Simulation summary

optB86b-vdW gives MgGa2S4 (P-3m1) a volume of 20.9 A^3/atom. In experiments on MgGa2S4 (C2/c), the volume is 20.81 Å³/atom (diffraction).
WC predicts that Cd2SSe (P-4m2, no. 115) has a theoretical min. direct gap of 0.633 eV.
r2SCAN+U predicts that AgKO6V2 (C2/c, no. 15) has a D_calc of 3.80 g/cm3 and a decomposition energy (negative if stable) of -8 meV/atom.
r²SCAN gives Bi2HfO8W (C2, no. 5) a D_calc of 6.53 g/cm3, a decomposition energy (negative if stable) of 163 meV/atom and an E_coh of 5.64 eV per atom.
r²SCAN predicts that ScSbO3 (R3m) has a ΔEf of -2.56 eV per atom.
r2SCAN gives SnS, doped with 10^18.56 cm⁻³ K, grown at 300 °C with anion share 1 a log₁₀ of the free-hole density nh in cm⁻³ of 19.46 and a dopant chemical potential relative to saturation of 0.0416 eV.
LDA gives AlGa2P2Sb (I-4m2, no. 119) a volume of 22.3 A^3/atom.
rev-vdW-DF2 gives BeCl4Tl (P-3, no. 147) a D_calc of 4.14 g/cm3 and a decomposition energy (negative if stable) of 27 meV/atom.
r²SCAN gives Na2O5PbSr2 (P-1, no. 2) a D_calc of 5.71 g/cm3, a decomposition energy (negative if stable) of 32 meV/atom and an E_coh of 4.33 eV per atom.
HSE06 level and multiphonon plus radiative capture, with detailed balance gives the Hg dopant in Al13Ga19In4N36 a DLTS peak temp. of 538 K.
PBEsol gives antifluorite K2S (at a pressure of 6 GPa) a lattice parameter a of 6.862 angstrom, a D_calc of 2.267 g/cm3, a nearest-neighbor distance averaged over all atoms of 2.971 angstrom, a minimum first-shell coordination distance d_min of K of 2.971 angstrom, a longest K–X distance (X = first-shell neighbor) of 2.971 angstrom and a ΔV/V of -17.32 %. Experiment gives K2S (C1 (antifluorite), Fm-3m) at ambient pressure a density of 1.805 g/cm³. Experiment gives K2S (anti-fluorite, Fm-3m) at ambient pressure a = 7.406 Å (298 K).
PBEsol+DMFT at 600 K predicts that CuLiO2 (R-3m, no. 166) (double counting: following, kelvin: 600) has a spectral weight on magnetic ions normalised to the total at the poorer edge of the DMFT energy gap, assigned 0 if there is no gap or a broad band sets it of 39 %.
PBE0@PBE gives NbO5Ta (C2/m, no. 12) a theoretical min. direct gap of 4.533 eV.
PBE predicts that neutral V(Te) in Br6CsRbTe (F-43m, no. 216) (supercell size: 36 atoms) has a mean radial shift ⟨Δr⟩ of the defect's first neighbours (negative if inward) of -0.357 angstrom and a maximum change in position of a host atom of 3.164 angstrom.
r2SCAN+U gives Lu3CrO6 (R-3) a D_calc of 8.77 g/cm3 and a decomposition energy (negative if stable) of 9 meV/atom.
PBEsol gives LiCdSb (F-43m) a D_calc of 5.52 g/cm3.